DFT results

rhodium triarsenide (RhAs3) [No. 204] was studied in a learned potential, quasi-harmonic to first order, on a structure that the potential relaxed and DFT didn't, where its mean linear thermal expansion at 300 K by a learned potential equals 5.9 10⁻⁶/K, its mean linear thermal expansion from 300 to 1000 K by a learned potential equals 6.4 10⁻⁶/K, its mean Grüneisen parameter at 300 K by a learned potential equals 1.19, its thermal pressure coefficient at 300 K by a learned potential equals 2.40 MPa/K, its thermal expansion along a at 300 K by a learned potential equals 5.9 10⁻⁶/K and its thermal expansion along b at 300 K by a learned potential equals 5.9 10⁻⁶/K.
Pd3 Tl7 [No. 186] was studied in a learned potential, quasi-harmonic to first order, on a structure that the potential relaxed and DFT didn't, where its mean linear thermal expansion at 300 K by a learned potential equals 23.7 10⁻⁶/K, its mean Grüneisen parameter at 300 K by a learned potential equals 2.73, its thermal pressure coefficient at 300 K by a learned potential equals 5.03 MPa/K, its thermal expansion along a at 300 K by a learned potential equals 34.9 10⁻⁶/K, its thermal expansion along b at 300 K by a learned potential equals 34.9 10⁻⁶/K and its thermal expansion along c at 300 K by a learned potential equals 1.2 10⁻⁶/K.
Within a learned potential, quasi-harmonic to first order, on a structure that the potential relaxed and DFT didn't, Mg1 Sb2 Sn2 [No. 166] is found to have a mean linear thermal expansion at 300 K by a learned potential of 14.3 10⁻⁶/K, a mean linear thermal expansion from 300 to 1000 K by a learned potential of 14.7 10⁻⁶/K, a mean Grüneisen parameter at 300 K by a learned potential of 1.35, a thermal pressure coefficient at 300 K by a learned potential of 1.97 MPa/K, a thermal expansion along a at 300 K by a learned potential of 13.3 10⁻⁶/K and a thermal expansion along b at 300 K by a learned potential of 13.3 10⁻⁶/K.
Ba1 La2 O5 Pt1 [No. 127] was studied in a learned potential, quasi-harmonic to first order, on a structure that the potential relaxed and DFT didn't, where its mean linear thermal expansion at 300 K by a learned potential equals 11.1 10⁻⁶/K, its mean linear thermal expansion from 300 to 1000 K by a learned potential equals 12.0 10⁻⁶/K, its mean Grüneisen parameter at 300 K by a learned potential equals 1.88, its thermal pressure coefficient at 300 K by a learned potential equals 4.23 MPa/K, its thermal expansion along a at 300 K by a learned potential equals 13.6 10⁻⁶/K and its thermal expansion along b at 300 K by a learned potential equals 13.6 10⁻⁶/K.
Within a learned potential, quasi-harmonic to first order, on a structure that the potential relaxed and DFT didn't, Zr3Nb2Ge3B [P63/mcm] is found to have a mean linear thermal expansion at 300 K by a learned potential of 6.9 10⁻⁶/K, a mean linear thermal expansion from 300 to 1000 K by a learned potential of 7.4 10⁻⁶/K, a mean Grüneisen parameter at 300 K by a learned potential of 1.53, a thermal pressure coefficient at 300 K by a learned potential of 3.42 MPa/K, a thermal expansion along a at 300 K by a learned potential of 6.5 10⁻⁶/K and a thermal expansion along b at 300 K by a learned potential of 6.5 10⁻⁶/K.
eta-Hf3N2 [R-3m] was studied in PET-OMAD, quasi-harmonic to first order (on a structure that the potential relaxed and DFT didn't), where its mean linear thermal expansion at 300 K by a learned potential equals 6.6 10⁻⁶/K, its mean linear thermal expansion from 300 to 1000 K by a learned potential equals 7.5 10⁻⁶/K, its mean Grüneisen parameter at 300 K by a learned potential equals 1.56, its thermal expansion along a at 300 K by a learned potential equals 5.6 10⁻⁶/K, its thermal expansion along b at 300 K by a learned potential equals 5.6 10⁻⁶/K and its thermal expansion along c at 300 K by a learned potential equals 8.8 10⁻⁶/K.
Within a learned potential, quasi-harmonic to first order, on a structure that the potential relaxed and DFT didn't, Mg1 Ru1 Si1 [No. 129] is found to have a mean linear thermal expansion at 300 K by a learned potential of 8.3 10⁻⁶/K, a mean linear thermal expansion from 300 to 1000 K by a learned potential of 9.0 10⁻⁶/K, a mean Grüneisen parameter at 300 K by a learned potential of 1.24, a thermal pressure coefficient at 300 K by a learned potential of 2.76 MPa/K, a thermal expansion along a at 300 K by a learned potential of 7.4 10⁻⁶/K and a thermal expansion along b at 300 K by a learned potential of 7.4 10⁻⁶/K.
NaNbSe2 [P63/mmc] was studied in PET-OMAD, quasi-harmonic to first order (on a structure that the potential relaxed and DFT didn't), where its mean linear thermal expansion at 300 K by a learned potential equals 13.3 10⁻⁶/K, its mean Grüneisen parameter at 300 K by a learned potential equals 1.29, its thermal expansion along a at 300 K by a learned potential equals 7.4 10⁻⁶/K, its thermal expansion along b at 300 K by a learned potential equals 7.4 10⁻⁶/K and its thermal expansion along c at 300 K by a learned potential equals 25.1 10⁻⁶/K.
Within a learned potential, quasi-harmonic to first order, on a structure that the potential relaxed and DFT didn't, Ir3 N1 Zr5 [No. 193] is found to have a mean linear thermal expansion at 300 K by a learned potential of 7.9 10⁻⁶/K, a mean linear thermal expansion from 300 to 1000 K by a learned potential of 8.3 10⁻⁶/K, a mean Grüneisen parameter at 300 K by a learned potential of 2.05, a thermal pressure coefficient at 300 K by a learned potential of 4.62 MPa/K, a thermal expansion along a at 300 K by a learned potential of 5.7 10⁻⁶/K and a thermal expansion along b at 300 K by a learned potential of 5.7 10⁻⁶/K.
Ba1 Bi1 K1 [No. 62] was studied in a learned potential, quasi-harmonic to first order, on a structure that the potential relaxed and DFT didn't, where its mean linear thermal expansion at 300 K by a learned potential equals 22.8 10⁻⁶/K, its mean Grüneisen parameter at 300 K by a learned potential equals 1.43, its thermal pressure coefficient at 300 K by a learned potential equals 1.41 MPa/K, its thermal expansion along a at 300 K by a learned potential equals 20.5 10⁻⁶/K, its thermal expansion along b at 300 K by a learned potential equals 27.4 10⁻⁶/K and its thermal expansion along c at 300 K by a learned potential equals 20.6 10⁻⁶/K.
Within PET-OMAD, quasi-harmonic to first order (on a structure that the potential relaxed and DFT didn't), Os2 Ta1 Ti1 [No. 225] is found to have a mean linear thermal expansion at 300 K by a learned potential of 6.8 10⁻⁶/K, a mean linear thermal expansion from 300 to 1000 K by a learned potential of 7.1 10⁻⁶/K, a mean Grüneisen parameter at 300 K by a learned potential of 2.03, a thermal expansion along a at 300 K by a learned potential of 6.8 10⁻⁶/K, a thermal expansion along b at 300 K by a learned potential of 6.8 10⁻⁶/K and a thermal expansion along c at 300 K by a learned potential of 6.8 10⁻⁶/K.
Li3 Ni1 O5 U1 [No. 8] was studied in PET-OMat, quasi-harmonic to first order (on a structure that the potential relaxed and DFT didn't), where its mean linear thermal expansion at 300 K by a learned potential equals 12.8 10⁻⁶/K, its mean linear thermal expansion from 300 to 1000 K by a learned potential equals 14.4 10⁻⁶/K and its mean Grüneisen parameter at 300 K by a learned potential equals 1.13.
Bi3 Cu1 Zr5 [No. 193] was studied in a learned potential, quasi-harmonic to first order, on a structure that the potential relaxed and DFT didn't, where its mean linear thermal expansion at 300 K by a learned potential equals 10.0 10⁻⁶/K, its mean linear thermal expansion from 300 to 1000 K by a learned potential equals 10.2 10⁻⁶/K, its mean Grüneisen parameter at 300 K by a learned potential equals 1.85, its thermal pressure coefficient at 300 K by a learned potential equals 3.45 MPa/K, its thermal expansion along a at 300 K by a learned potential equals 9.3 10⁻⁶/K and its thermal expansion along b at 300 K by a learned potential equals 9.3 10⁻⁶/K.
As measured, LaB6 (Pm-3m) has a linear thermal expansion coefficient of 6.4 10⁻⁶/K (cubic, ceramic) and a linear thermal expansion coefficient of 6.4 10⁻⁶/K (mean from 293 K to between 773 and 1073 K, X-ray lattice constants). lanthanum hexaboride (LaB6) [No. 221] was studied in PET-OMat, quasi-harmonic to first order (on a structure that the potential relaxed and DFT didn't), where its mean linear thermal expansion at 300 K by a learned potential equals 5.5 10⁻⁶/K, its mean linear thermal expansion from 300 to 1000 K by a learned potential equals 7.5 10⁻⁶/K, its mean Grüneisen parameter at 300 K by a learned potential equals 1.27, its thermal expansion along a at 300 K by a learned potential equals 5.5 10⁻⁶/K, its thermal expansion along b at 300 K by a learned potential equals 5.5 10⁻⁶/K and its thermal expansion along c at 300 K by a learned potential equals 5.5 10⁻⁶/K.
Fe1 Ni3 O4 [No. 12] was studied in a learned potential, quasi-harmonic to first order, on a structure that the potential relaxed and DFT didn't, where its mean linear thermal expansion at 300 K by a learned potential equals 9.0 10⁻⁶/K, its mean linear thermal expansion from 300 to 1000 K by a learned potential equals 10.5 10⁻⁶/K, its mean Grüneisen parameter at 300 K by a learned potential equals 1.46 and its thermal pressure coefficient at 300 K by a learned potential equals 5.30 MPa/K.
Within a learned potential, quasi-harmonic to first order, on a structure that the potential relaxed and DFT didn't, K2 P3 [No. 69] is found to have a mean linear thermal expansion at 300 K by a learned potential of 28.9 10⁻⁶/K, a mean Grüneisen parameter at 300 K by a learned potential of 1.35, a thermal pressure coefficient at 300 K by a learned potential of 1.82 MPa/K, a thermal expansion along a at 300 K by a learned potential of 39.7 10⁻⁶/K, a thermal expansion along b at 300 K by a learned potential of 23.2 10⁻⁶/K and a thermal expansion along c at 300 K by a learned potential of 24.0 10⁻⁶/K.
Br1 La1 Te1 [No. 62] was studied in a learned potential, quasi-harmonic to first order, on a structure that the potential relaxed and DFT didn't, where its mean linear thermal expansion at 300 K by a learned potential equals 13.7 10⁻⁶/K, its mean linear thermal expansion from 300 to 1000 K by a learned potential equals 14.0 10⁻⁶/K, its mean Grüneisen parameter at 300 K by a learned potential equals 1.84, its thermal pressure coefficient at 300 K by a learned potential equals 2.51 MPa/K, its thermal expansion along a at 300 K by a learned potential equals 15.5 10⁻⁶/K and its thermal expansion along b at 300 K by a learned potential equals 11.1 10⁻⁶/K.
As4 Cu3 Nd4 Sb4 [No. 111] was studied in a learned potential, quasi-harmonic to first order, on a structure that the potential relaxed and DFT didn't, where its mean linear thermal expansion at 300 K by a learned potential equals 13.2 10⁻⁶/K, its mean linear thermal expansion from 300 to 1000 K by a learned potential equals 13.5 10⁻⁶/K, its mean Grüneisen parameter at 300 K by a learned potential equals 1.77, its thermal pressure coefficient at 300 K by a learned potential equals 3.17 MPa/K, its thermal expansion along a at 300 K by a learned potential equals 11.1 10⁻⁶/K and its thermal expansion along b at 300 K by a learned potential equals 11.1 10⁻⁶/K.
Ba2 Br1 O7 Si2 V1 [No. 100] was studied in a learned potential, quasi-harmonic to first order, on a structure that the potential relaxed and DFT didn't, where its mean linear thermal expansion at 300 K by a learned potential equals 7.9 10⁻⁶/K, its mean linear thermal expansion from 300 to 1000 K by a learned potential equals 9.0 10⁻⁶/K, its mean Grüneisen parameter at 300 K by a learned potential equals 1.12, its thermal pressure coefficient at 300 K by a learned potential equals 2.23 MPa/K, its thermal expansion along a at 300 K by a learned potential equals 3.5 10⁻⁶/K and its thermal expansion along b at 300 K by a learned potential equals 3.5 10⁻⁶/K.
CaZr4P5 [I4/m] was studied in a learned potential, quasi-harmonic to first order, on a structure that the potential relaxed and DFT didn't, where its mean linear thermal expansion at 300 K by a learned potential equals 8.4 10⁻⁶/K, its mean linear thermal expansion from 300 to 1000 K by a learned potential equals 9.1 10⁻⁶/K, its mean Grüneisen parameter at 300 K by a learned potential equals 1.63, its thermal pressure coefficient at 300 K by a learned potential equals 3.17 MPa/K, its thermal expansion along a at 300 K by a learned potential equals 8.1 10⁻⁶/K and its thermal expansion along b at 300 K by a learned potential equals 8.1 10⁻⁶/K.
Experiment gives ScF3 (Pm-3m) a linear thermal expansion coefficient of -8 10⁻⁶/K (298 K). Experiment gives ScF3 (cubic ReO3-type, Pm-3m) a linear thermal expansion coefficient of -3.4 10⁻⁶/K (powder, 295 to 800 K, temperature-dependent X-ray diffraction). scandium fluoride (ScF3) [No. 227] was studied in PET-OMAD, quasi-harmonic to first order (on a structure that the potential relaxed and DFT didn't), where its mean linear thermal expansion at 300 K by a learned potential equals -3.5 10⁻⁶/K, its mean linear thermal expansion from 300 to 1000 K by a learned potential equals -1.9 10⁻⁶/K, its mean Grüneisen parameter at 300 K by a learned potential equals -0.28, its thermal expansion along a at 300 K by a learned potential equals -3.5 10⁻⁶/K, its thermal expansion along b at 300 K by a learned potential equals -3.5 10⁻⁶/K and its thermal expansion along c at 300 K by a learned potential equals -3.5 10⁻⁶/K.
Os1 Sb1 V1 [No. 216] was studied in PET-OMat, quasi-harmonic to first order (on a structure that the potential relaxed and DFT didn't), where its mean linear thermal expansion at 300 K by a learned potential equals 7.9 10⁻⁶/K, its mean linear thermal expansion from 300 to 1000 K by a learned potential equals 8.2 10⁻⁶/K, its mean Grüneisen parameter at 300 K by a learned potential equals 1.91, its thermal expansion along a at 300 K by a learned potential equals 7.9 10⁻⁶/K, its thermal expansion along b at 300 K by a learned potential equals 7.9 10⁻⁶/K and its thermal expansion along c at 300 K by a learned potential equals 7.9 10⁻⁶/K.
Within PET-OMat, quasi-harmonic to first order, on a structure that the potential relaxed and DFT didn't, ThBi2 [P4/nmm] is found to have a mean linear thermal expansion at 300 K by a learned potential of 10.9 10⁻⁶/K, a mean linear thermal expansion from 300 to 1000 K by a learned potential of 11.0 10⁻⁶/K, a mean Grüneisen parameter at 300 K by a learned potential of 1.59, a thermal pressure coefficient at 300 K by a learned potential of 2.00 MPa/K, a thermal expansion along a at 300 K by a learned potential of 17.0 10⁻⁶/K and a thermal expansion along b at 300 K by a learned potential of 17.0 10⁻⁶/K.
Within a learned potential, quasi-harmonic to first order, on a structure that the potential relaxed and DFT didn't, anti-Th3P4-type La4Bi3 is found to have a mean linear thermal expansion at 300 K by a learned potential of 11.1 10⁻⁶/K, a mean linear thermal expansion from 300 to 1000 K by a learned potential of 11.2 10⁻⁶/K, a mean Grüneisen parameter at 300 K by a learned potential of 1.56, a thermal pressure coefficient at 300 K by a learned potential of 1.92 MPa/K, a thermal expansion along a at 300 K by a learned potential of 11.1 10⁻⁶/K and a thermal expansion along b at 300 K by a learned potential of 11.1 10⁻⁶/K.
Within a learned potential, quasi-harmonic to first order, on a structure that the potential relaxed and DFT didn't, Mg4Ir7Ge6 [Im-3m] is found to have a mean linear thermal expansion at 300 K by a learned potential of 9.3 10⁻⁶/K, a mean linear thermal expansion from 300 to 1000 K by a learned potential of 9.7 10⁻⁶/K, a mean Grüneisen parameter at 300 K by a learned potential of 1.93, a thermal pressure coefficient at 300 K by a learned potential of 4.86 MPa/K, a thermal expansion along a at 300 K by a learned potential of 9.3 10⁻⁶/K and a thermal expansion along b at 300 K by a learned potential of 9.3 10⁻⁶/K.
Within PET-OMAD, quasi-harmonic to first order (on a structure that the potential relaxed and DFT didn't), B2 Ta2 W1 [No. 127] is found to have a mean linear thermal expansion at 300 K by a learned potential of 5.7 10⁻⁶/K, a mean linear thermal expansion from 300 to 1000 K by a learned potential of 6.6 10⁻⁶/K, a mean Grüneisen parameter at 300 K by a learned potential of 1.69, a thermal expansion along a at 300 K by a learned potential of 3.2 10⁻⁶/K, a thermal expansion along b at 300 K by a learned potential of 3.2 10⁻⁶/K and a thermal expansion along c at 300 K by a learned potential of 10.7 10⁻⁶/K.
Pt2AlNbO8 [Imm2] was studied in a learned potential, quasi-harmonic to first order, on a structure that the potential relaxed and DFT didn't, where its mean linear thermal expansion at 300 K by a learned potential equals 3.1 10⁻⁶/K, its mean linear thermal expansion from 300 to 1000 K by a learned potential equals 4.5 10⁻⁶/K, its mean Grüneisen parameter at 300 K by a learned potential equals 0.82, its thermal pressure coefficient at 300 K by a learned potential equals 2.24 MPa/K, its thermal expansion along a at 300 K by a learned potential equals 1.8 10⁻⁶/K and its thermal expansion along b at 300 K by a learned potential equals 4.3 10⁻⁶/K.
Li4 Mo1 Rh6 Sb6 [No. 229] was studied in a learned potential, quasi-harmonic to first order, on a structure that the potential relaxed and DFT didn't, where its mean linear thermal expansion at 300 K by a learned potential equals 8.8 10⁻⁶/K, its mean linear thermal expansion from 300 to 1000 K by a learned potential equals 9.3 10⁻⁶/K, its mean Grüneisen parameter at 300 K by a learned potential equals 1.42, its thermal pressure coefficient at 300 K by a learned potential equals 3.12 MPa/K, its thermal expansion along a at 300 K by a learned potential equals 8.8 10⁻⁶/K and its thermal expansion along b at 300 K by a learned potential equals 8.8 10⁻⁶/K.
I5 La4 Pb1 [No. 12] was studied in PET-MAD, quasi-harmonic to first order, on a structure that the potential relaxed and DFT didn't, where its mean linear thermal expansion at 300 K by a learned potential equals 11.0 10⁻⁶/K, its mean linear thermal expansion from 300 to 1000 K by a learned potential equals 11.2 10⁻⁶/K, its mean Grüneisen parameter at 300 K by a learned potential equals 0.71 and its thermal pressure coefficient at 300 K by a learned potential equals 0.70 MPa/K.
Within a learned potential, quasi-harmonic to first order, on a structure that the potential relaxed and DFT didn't, Dy3Pt4Ga4 [Immm] is found to have a mean linear thermal expansion at 300 K by a learned potential of 11.5 10⁻⁶/K, a mean linear thermal expansion from 300 to 1000 K by a learned potential of 11.8 10⁻⁶/K, a mean Grüneisen parameter at 300 K by a learned potential of 2.07, a thermal pressure coefficient at 300 K by a learned potential of 4.49 MPa/K, a thermal expansion along a at 300 K by a learned potential of 16.5 10⁻⁶/K and a thermal expansion along b at 300 K by a learned potential of 10.6 10⁻⁶/K.
Within PET-OMAD, quasi-harmonic to first order (on a structure that the potential relaxed and DFT didn't), barium metatantalate (BaTa2O6) [No. 123] is found to have a mean linear thermal expansion at 300 K by a learned potential of 5.5 10⁻⁶/K, a mean linear thermal expansion from 300 to 1000 K by a learned potential of 6.5 10⁻⁶/K, a mean Grüneisen parameter at 300 K by a learned potential of 1.37, a thermal expansion along a at 300 K by a learned potential of 2.0 10⁻⁶/K, a thermal expansion along b at 300 K by a learned potential of 2.0 10⁻⁶/K and a thermal expansion along c at 300 K by a learned potential of 12.3 10⁻⁶/K.
In experiments on CdIn2S4 (spinel, Fd-3m), the linear thermal expansion coefficient is 8.4 10⁻⁶/K (298 K). Within PET-OMAD, quasi-harmonic to first order (on a structure that the potential relaxed and DFT didn't), CdIn2S4 [I-4] is found to have a mean linear thermal expansion at 300 K by a learned potential of 7.1 10⁻⁶/K, a mean linear thermal expansion from 300 to 1000 K by a learned potential of 7.8 10⁻⁶/K, a mean Grüneisen parameter at 300 K by a learned potential of 0.41, a thermal expansion along a at 300 K by a learned potential of 5.9 10⁻⁶/K, a thermal expansion along b at 300 K by a learned potential of 5.9 10⁻⁶/K and a thermal expansion along c at 300 K by a learned potential of 9.7 10⁻⁶/K.